Calculated properties

Measurements on Pd3Y (Pm-3m) find a formation enthalpy of -316 kJ/mol (direct synthesis calorimetry). vdW-DF3-opt2 gives L12 Pd₃Y an E_f of -0.90 eV atom⁻¹. r2SCAN gives W₂TaSi₄N₉ in P3m1 an E_f of -1.10 eV atom⁻¹. PET-OMAD-S (machine-learned potential) gives ordered In₃Se₁.₅S₀.₅ in Pm an E_f of -0.37 eV atom⁻¹. r2SCAN predicts that HfS₂ (hafnium sulfide) in P2₁/c has an E_f of -1.73 eV atom⁻¹. Experiment gives LiH3Se2O6 (Pc) a formation enthalpy of -1371.7 kJ/mol, or -1.1847 eV/atom (single crystal, 298.15 K, solution calorimetry). optB86b-vdW predicts that LiH₃Se₂O₆ in Pc has an E_f of -1.12 eV atom⁻¹. r2SCAN+rVV10 gives Sr₂AgP (strontium silver phosphide) in R3̄m an E_f of -0.75 eV atom⁻¹. r2SCAN predicts that SnVO₄ (tin vanadium oxide) in Cmmm has an E_f of -2.21 eV atom⁻¹. r2SCAN gives Ti₂Pd₂Sn intermetallic in R3̄m an E_f of -0.58 eV atom⁻¹. r2SCAN gives Pd₄Ag₂ZnHg intermetallic in P4/mmm an E_f of -0.24 eV atom⁻¹. HSE06 gives WMoCuAl₉ intermetallic in P312 (remark: doubtful: it includes the strain energy of another functional's geometry) an E_f of -0.15 eV atom⁻¹. r2SCAN predicts that TaFe2Pd9 in P4/mmm has an E_f of -0.28 eV atom⁻¹. r2SCAN+rVV10 predicts that Mn₂VTe₅ (manganese vanadium telluride) in C2/m has an E_f of -0.48 eV atom⁻¹. LDA gives Cr₃Pt₄Cu intermetallic in P4/mmm (remark: not the ground state; doubtful: it includes the strain energy of another functional's geometry) an E_f of -0.16 eV atom⁻¹. HSE06 predicts that Ca₂RuCuZn₆ intermetallic in C2/m (remark: doubtful: it includes the strain energy of another functional's geometry) has an E_f of -0.12 eV atom⁻¹. LDA gives orthorhombic InLiS₂ an E_f of -0.97 eV atom⁻¹. r2SCAN+U gives MoNbCo₂Ba₄O₁₂ in Cmmm an E_f of -2.63 eV atom⁻¹. optB88-vdW predicts that CsBi₃Se₅ (cesium bismuth selenide) in Pnma has an E_f of -0.61 eV atom⁻¹. r2SCAN predicts that C₂N₄O₄Te₃ in C2/c (remark: doubtful: it includes the strain energy of another functional's geometry) has an E_f of 0.41 eV atom⁻¹. r2SCAN-L gives Al₃Au₂PtTiZrHf in Pm (remark: doubtful: it includes the strain energy of another functional's geometry) an E_f of -0.70 eV atom⁻¹. r2SCAN+rVV10 predicts that NaLaSe4 in P4/nbm has an E_f of -1.35 eV atom⁻¹. r2SCAN predicts that HfNi₅Si (hafnium nickel silicide) in P4/mmm has an E_f of -0.44 eV atom⁻¹. r2SCAN+rVV10 predicts that Ca6AsP2Br3 in C2/m has an E_f of -1.80 eV atom⁻¹. LDA predicts that Zn₃CdSe₃Te in R3m (remark: doubtful: it includes the strain energy of another functional's geometry) has an E_f of -0.53 eV atom⁻¹. r2SCAN gives GaZr₃N₅ (gallium zirconium nitride) in Pbam an E_f of -1.47 eV atom⁻¹.